DFT results

## L12 TiPt3, -1% axial strain in the [111] direction
PBEsol+DMFT results
electronic heat capacity coefficient γ: 3.140 mJ/(mol K²)

## Y2ScCSb (space group No. 123)
r²SCAN results
energy above hull: 91 meV/atom
cohesive energy: 5.29 eV/atom
states at Fermi level: 0.65 per eV per atom
unenhanced Sommerfeld coefficient: 7.70 mJ/(mol K²)
density: 5.48 g/cm³
formation energy with spin-orbit coupling: -0.806 eV/atom

## Sc4As3 (space group I-43d)
r²SCAN results
energy above hull: 46 meV/atom
cohesive energy: 4.89 eV/atom
states at Fermi level: 0.64 per eV per atom
unenhanced Sommerfeld coefficient: 10.64 mJ/(mol K²)
density: 4.91 g/cm³

## Ba3InAlSn2 (space group Imm2)
r²SCAN results
energy above hull: 9 meV/atom
cohesive energy: 3.35 eV/atom
states at Fermi level: 0.36 per eV per atom
unenhanced Sommerfeld coefficient: 5.88 mJ/(mol K²)
density: 5.04 g/cm³
formation energy with spin-orbit coupling: -0.697 eV/atom

## ScPt2Sn2 (space group No. 11)
r²SCAN results
energy above hull: 56 meV/atom
cohesive energy: 5.23 eV/atom
states at Fermi level: 0.36 per eV per atom
unenhanced Sommerfeld coefficient: 4.20 mJ/(mol K²)
density: 10.81 g/cm³
formation energy with spin-orbit coupling: -0.826 eV/atom

## germanium triphosphide (GeP3) (space group No. 25)
r²SCAN results
energy above hull: 132 meV/atom
cohesive energy: 3.39 eV/atom
states at Fermi level: 0.29 per eV per atom
unenhanced Sommerfeld coefficient: 2.76 mJ/(mol K²)
density: 4.00 g/cm³

## TiAuAl (space group No. 194)
r²SCAN results
vibrational entropy (50 K): 11.7 J/(mol K)
vibrational entropy (100 K): 34.5 J/(mol K)
vibrational entropy (200 K): 72.6 J/(mol K)
vibrational entropy (298 K): 99.0 J/(mol K)
vibrational entropy (600 K): 149.1 J/(mol K)
vibrational entropy (1000 K): 186.9 J/(mol K)

## Y7Co2Se2 (space group No. 44)
r²SCAN results
energy above hull: 32 meV/atom
cohesive energy: 4.71 eV/atom
states at Fermi level: 0.58 per eV per atom
unenhanced Sommerfeld coefficient: 15.1 mJ/(mol K²)
density: 5.44 g/cm³

## Y3Mg3Zn2Al (space group No. 189)
r²SCAN results
energy above hull: 39 meV/atom
cohesive energy: 2.97 eV/atom
states at Fermi level: 0.71 per eV per atom
unenhanced Sommerfeld coefficient: 14.94 mJ/(mol K²)
density: 3.98 g/cm³

## Zr5FeZn4 (space group P4/mmm)
PBEsol+DMFT results
electronic heat capacity coefficient γ: 19.41 mJ/(mol K²)

## Y3MgZn (space group No. 63)
r²SCAN results
energy above hull: 54 meV/atom
cohesive energy: 3.26 eV/atom
states at Fermi level: 0.96 per eV per atom
unenhanced Sommerfeld coefficient: 11.35 mJ/(mol K²)
density: 4.42 g/cm³

## Rb3Ag2RhCl9 (space group No. 164)
r2SCAN+rVV10 results
energy above hull: 19 meV/atom
cohesive energy: 3.18 eV/atom
states at Fermi level: 0.19 per eV per atom
unenhanced Sommerfeld coefficient: 6.6 mJ/(mol K²)
density: 3.93 g/cm³

## BiSn4PTe4 (space group Cm), temperature: 300
self-consistent phonons (a learned potential corrected by r2SCAN, on DFT's structure as the potential relaxed it when warm) results
vibrational free energy at 300 K by SCPH in a potential corrected to r2SCAN: -73.6 meV per atom
vibrational entropy at 300 K by SCPH in a potential corrected to r2SCAN: 490 J/(mol K)
temperature from which it is stable by SCPH in a potential corrected to r2SCAN: 0.0 K
anharmonicity σ, without zero-point motion, at 300 K by SCPH in a potential corrected to r2SCAN: 0.34

## a-Zn0.67Ge0.28Al0.05O1.305
r2SCAN+rVV10 results
remark: a learned potential made the glass
vibrational entropy at 300 K: 2.56 k_B per atom
zero-point energy: 66.9 meV/atom

## MgSiAsP (space group Cc)
r²SCAN results
isochoric heat capacity (50 K): 17.2 J/(mol K)
isochoric heat capacity (100 K): 42.0 J/(mol K)
isochoric heat capacity (200 K): 73.2 J/(mol K)
isochoric heat capacity (298 K): 85.6 J/(mol K)
isochoric heat capacity (600 K): 96.0 J/(mol K)
isochoric heat capacity (1000 K): 98.4 J/(mol K)

## Rh3PtSn2 (space group No. 26)
r²SCAN results
energy above hull: 15 meV/atom
cohesive energy: 5.14 eV/atom
states at Fermi level: 0.59 per eV per atom
unenhanced Sommerfeld coefficient: 8.34 mJ/(mol K²)
density: 12.79 g/cm³
formation energy with spin-orbit coupling: -0.373 eV/atom

## strontium hydroxide chloride (Sr(OH)Cl) (space group No. 186)
r²SCAN results
isochoric heat capacity (50 K): 22.0 J/(mol K)
isochoric heat capacity (100 K): 45.6 J/(mol K)
isochoric heat capacity (200 K): 67.6 J/(mol K)
isochoric heat capacity (298 K): 77.2 J/(mol K)
isochoric heat capacity (600 K): 87.2 J/(mol K)
isochoric heat capacity (1000 K): 90.8 J/(mol K)

## YFe (space group No. 63)
r²SCAN results
energy above hull: 126 meV/atom
cohesive energy: 4.28 eV/atom
states at Fermi level: 0.75 per eV per atom
unenhanced Sommerfeld coefficient: 3.52 mJ/(mol K²)
density: 5.45 g/cm³

## MnRhIr6 (space group No. 123)
r²SCAN results
energy above hull: 30 meV/atom
cohesive energy: 6.54 eV/atom
states at Fermi level: 1.00 per eV per atom
unenhanced Sommerfeld coefficient: 18.80 mJ/(mol K²)
density: 19.43 g/cm³
formation energy with spin-orbit coupling: -0.123 eV/atom

## Mg13Co (space group No. 12)
r²SCAN results
energy above hull: 51 meV/atom
cohesive energy: 1.88 eV/atom
states at Fermi level: 0.36 per eV per atom
unenhanced Sommerfeld coefficient: 11.9 mJ/(mol K²)
density: 2.10 g/cm³

## Mg14CoVO16 (space group No. 123)
r2SCAN+U results
isochoric heat capacity (50 K): 19 J/(mol K)
isochoric heat capacity (100 K): 141 J/(mol K)
isochoric heat capacity (200 K): 438 J/(mol K)
isochoric heat capacity (298 K): 595 J/(mol K)
isochoric heat capacity (600 K): 739 J/(mol K)
isochoric heat capacity (1000 K): 774 J/(mol K)

## NaBa3TaS6 (space group No. 167)
r2SCAN+rVV10 results
vibrational entropy (50 K): 47 J/(mol K)
vibrational entropy (100 K): 138 J/(mol K)
vibrational entropy (200 K): 283 J/(mol K)
vibrational entropy (298 K): 382 J/(mol K)
vibrational entropy (600 K): 568 J/(mol K)
vibrational entropy (1000 K): 706 J/(mol K)

## LiMg3Ag (space group No. 63)
r²SCAN results
energy above hull: 0.0 meV/atom
cohesive energy: 2.07 eV/atom
states at Fermi level: 0.30 per eV per atom
unenhanced Sommerfeld coefficient: 3.55 mJ/(mol K²)
density: 3.26 g/cm³

## Nb2WMn (space group No. 123)
r²SCAN results
energy above hull: 80 meV/atom
cohesive energy: 5.98 eV/atom
states at Fermi level: 0.61 per eV per atom
unenhanced Sommerfeld coefficient: 5.72 mJ/(mol K²)
density: 10.89 g/cm³
formation energy with spin-orbit coupling: 0.043 eV/atom

## VTc2Ge (space group No. 225)
r2SCAN+rVV10, harmonic, at constant volume results
harmonic heat capacity at 298 K by r2SCAN: 92.0 J/(mol K)

## ScZnSn2 (space group P4/mmm)
r²SCAN results
energy above hull: 94 meV/atom
cohesive energy: 3.29 eV/atom
states at Fermi level: 0.43 per eV per atom
unenhanced Sommerfeld coefficient: 4.08 mJ/(mol K²)
density: 6.81 g/cm³
formation energy with spin-orbit coupling: -0.286 eV/atom

## PdSnBiSb (space group Pm)
PBEsol+DMFT results
electronic heat capacity coefficient γ: 3.524 mJ/(mol K²)

## trinickel silicide (Ni3Si) (space group No. 221)
r2SCAN, harmonic, at constant volume results
harmonic heat capacity at 298 K by r2SCAN: 89.2 J/(mol K)

## PdCoO2 delafossite, [11-20]–[1-100] shear strain: +2.4%
PBEsol+DMFT results
electronic heat capacity coefficient γ: 1.420 mJ/(mol K²)
measured: unstrained PdCoO2 (R-3m): Sommerfeld coefficient = 1.28 mJ/(mol K²)

## Sc3CuZn3 (space group Imm2)
r²SCAN results
energy above hull: 59 meV/atom
cohesive energy: 3.23 eV/atom
states at Fermi level: 0.69 per eV per atom
unenhanced Sommerfeld coefficient: 11.41 mJ/(mol K²)
density: 5.22 g/cm³

## Sm4Si2O7S3 (space group No. 141)
r²SCAN results
isochoric heat capacity (50 K): 62 J/(mol K)
isochoric heat capacity (100 K): 150 J/(mol K)
isochoric heat capacity (200 K): 253 J/(mol K)
isochoric heat capacity (298 K): 304 J/(mol K)
isochoric heat capacity (600 K): 365 J/(mol K)
isochoric heat capacity (1000 K): 386 J/(mol K)

## LaBiTe (space group No. 129)
r2SCAN+rVV10 results
energy above hull: 0.0 meV/atom
cohesive energy: 4.53 eV/atom
states at Fermi level: 0.14 per eV per atom
unenhanced Sommerfeld coefficient: 0.99 mJ/(mol K²)
density: 8.09 g/cm³
formation energy with spin-orbit coupling: -1.432 eV/atom